First-principles data

With r2SCAN, we obtain for monoclinic Mg4 Se3 Te1 in Cm a lowest zone-center optical phonon frequency (negative if imaginary) of 50.78 cm^-1, a relative permittivity εr (electronic contribution, averaged over directions) of 4.460 and a n_avg (long-wavelength limit, mean over directions) of 2.112.
Calculations on monoclinic La4 N2 S3 in C2/c with HSE06 yield a formation energy per atom of -2.10 eV atom⁻¹.
Calculations on orthorhombic La4 N2 Ni1 in Cmcm with r2SCAN yield a crystallographic density Dx of 6.82 g/cm3, an E_hull (compound itself excluded from the hull) of 81 meV atom⁻¹, a cohesive energy of the solid of 5.17 eV atom⁻¹ and a N(EF) of 0.65 per eV per atom.
Calculations on cubic Nb1 Ru1 Ta2 in Fm-3m with r2SCAN yield a bulk modulus B0 of 234 GPa.
Calculations on double perovskite La2CoFeO6 in R-3 with r²SCAN+U yield an electron DOS mass mde of 2.6 m0, a conduction-band effective DOS at room temperature of 1e+20 cm⁻³, a spacing of the two lowest conduction bands in the spin channel of the CBM of 0.00 eV, an energy distance to the bottom of the conduction band of opposite spin of 0.24 eV, a mh of 1.0 m0 and a hole DOS effective mass of 2.6 m0.
With MS2, we obtain for hexagonal Ge3 Mo5 in P63/mcm a formation energy per atom of -0.07 eV atom⁻¹.
With r2SCAN, we obtain for tetragonal La1 Mg1 Mn1 Si2 in I-4m2 an elastic constant C11 of 149 GPa, an elastic constant C12 of 41.3 GPa, an elastic constant C13 of 44.3 GPa, an elastic constant C33 of 148 GPa, an elastic constant C44 of 71.7 GPa and an elastic constant C66 of 69.0 GPa.
With r²SCAN+U, we obtain for hulsite (Fe3O2(BO3)) a bulk modulus B0 of 175 GPa.
Calculations on monoclinic Mn1 Te3 Ti1 Tl1 in P21/m with r²SCAN+rVV10 shifted to the HSE06 gap yield a calculated blueshift of the absorption onset from the bandgap of 0.13 eV, a direct optical absorption onset E_onset at 10 μm⁻¹ of 1.46 eV, a direct absorption coefficient at 589 nm of 22 per μm and a theoretical maximum power conversion efficiency of a 0.5 μm thick solar cell from direct absorption of 29.8 %.
Calculations on tetragonal Al2 Nb2 Ti1 in P4/mbm with r2SCAN yield a density of states at the Fermi level of 0.69 per eV per atom.
Calculations on trigonal As2 Te1 Y3 in P-3m1 with r²SCAN+rVV10 yield a Te 5s-band center vs. EF (occupied states) of -12.51 eV, a 5p orbital population per Te atom (occupied states) of 4.6 and a Te 5p-band center vs. EF (occupied states) of -4.13 eV.
Calculations on the (10-14) face of rhombohedral C2 Mg1 Mn1 O6 in R-3 (top layer O, then O and MgMnC2O2) with r²SCAN+U yield a site-projected magnetic moment of the outermost Mn atoms of 4.22 Bohr magnetons.
With PBE0, we obtain for monoclinic germanium phosphide in C2/m (remark: it relaxed far from the starting structure) a cell volume per atom of 24.5 A^3/atom. Experimentally, it has a volume of 20.75 Å³/atom (90 K, diffraction).
With r2SCAN, we obtain for orthorhombic Cu2 Si1 Sr1 in Cmcm a 3d orbital population per Cu atom (occupied states) of 9.8, a Cu 3d-band center vs. EF (occupied states) of -3.23 eV, a 3p orbital population per Si atom (occupied states) of 3.6 and a Si 3p-band center vs. EF (occupied states) of -2.79 eV.
Calculations on Sr2MgZrS5 in Cmc21 with r2SCAN yield an ε_inf of 5.60, a vibrational part of the static dielectric constant of 22.0, an index of refraction (n) of 2.37, a n_max − n_min of 0.227, an optical reflectivity at photon energies below Eg of 0.165 and an electronic polarizability of 30.9 Å³ per formula unit.
With HSE06, we obtain for Rb2TaNbO6 in Imm2 a longest O–neighbour distance in the first coordination sphere of 2.006 angstrom.
Calculations on monoclinic LaTaO4 (lanthanum tantalate) in C2/c with r2SCAN yield a calculated minimum direct band gap with spin-orbit coupling of 4.79 eV.
Calculations on monolayer GaTe on ZrSiSe with r²SCAN+rVV10 yield an energy per unit area to separate the interface into unrelaxed slabs of 0.280 J m⁻², an out-of-plane spacing between the 2D layer and the electrode of 3.40 angstrom, a work function Φ of the contact of 4.91 eV and a shift of the vacuum level caused by the 2D overlayer of -0.0640 eV.
Calculations on orthorhombic Cr1 Fe1 Si1 in Cmmm with r²SCAN + spin-orbit coupling yield a magnetocrystalline anisotropy K of 0.69 MJ/m³ and a magnetic anisotropy energy (MAE) of 0.071 meV per magnetic atom.
With HSE06, we obtain for monoclinic Ca1 O4 Rb2 Th1 in P2/m ((010) biaxial strain, ε∥ = +3.6%, ε⊥ = 0) a calculated band gap of 4.20 eV.
Calculations on CrFeCo2 in Imm2 with r2SCAN yield a net spin moment of 0.00 Bohr magnetons per atom.
Calculations on trigonal Co3 Mn2 Zn1 in P-3m1 with r2SCAN yield a formation energy per atom of -0.05 eV atom⁻¹.
Calculations on CuAsO4 in I-4 with PBEsol+DMFT yield a maximum PM-phase persistent d-shell moment of 0.010 Bohr magnetons and a maximum instantaneous local moment of a d shell of 0.827 Bohr magnetons.
With HSE06, we obtain for anti-ThCr2Si2-type Gd2BiO2 ((001) biaxial strain, ε∥ = +2%, ε⊥ = 0) a calculated band gap of 0.00 eV.
Calculations on orthorhombic Bi1 Sb1 Sr2 Zn1 in Cmc21 with r²SCAN+rVV10 yield an E_hull of 21 meV atom⁻¹, a cohesive energy of the solid of 3.10 eV atom⁻¹, a crystallographic density Dx of 5.87 g/cm3 and a formation energy with SOC of -0.908 eV atom⁻¹.
Calculations on V6C2N in P-31m with r2SCAN yield a shear modulus of elasticity of 147 GPa, a Young's modulus of elasticity of 373 GPa, a Poisson's ratio ν of 0.27, a crystallographic density Dx of 5.98 g/cm3, a bulk modulus B of 273 GPa and an A^U of 0.13.
With r²SCAN+rVV10, we obtain for BaSm2S4 in Pnma a B/G of 1.80, a longitudinal sound velocity of 4.37 km s⁻¹, a shear wave velocity of 2.47 km s⁻¹, a vm of 2.74 km s⁻¹, a Debye temperature TD of 274 K and a minimum lattice thermal conductivity of 0.58 W/(m·K).
Calculations on monoclinic Co1 Te1 Ti3 in P21/m with r2SCAN yield an electric field gradient (EFG) Vzz at cobalt nuclei of 4.70 ×10²¹ V/m², an asymmetry parameter η of the Co EFG tensor of 0.30, a Co NQCC (absolute value) of 47.8 MHz, a highest Co NQR frequency of 10.1 MHz, an electric field gradient (EFG) Vzz at tellurium nuclei of 7.44 ×10²¹ V/m² and an asymmetry parameter η of the Te EFG tensor of 0.83.
With HSE06, we obtain for Cu3Au-type TiIr3 a lowest zone-center optical phonon frequency (negative if imaginary) of 133.3 cm^-1.
With r²SCAN+rVV10 with HSE06 band edges, we obtain for an In_Bi center in monoclinic Bi1 In3 Te6 in P21/m (in the growth regime where the defect forms most readily) (remark: further charges may be stable) a defect formation energy of the -1 charge state for EF at the valence band edge of 0.61 eV and a defect formation energy of the -2 charge state for EF at the valence band edge of 0.62 eV.
Calculations on lead hexaferrite (PbFe12O19) with PBEsol yield a Fe spin moment of 3.07 Bohr magnetons and an O spin moment of 0.10 Bohr magnetons.
Calculations on the (0 0 1) face of monoclinic LiAs (lithium monoarsenide) in P21/c (slab thickness = 9.4 Å) with WC yield a surface energy σ of 0.39 J m⁻².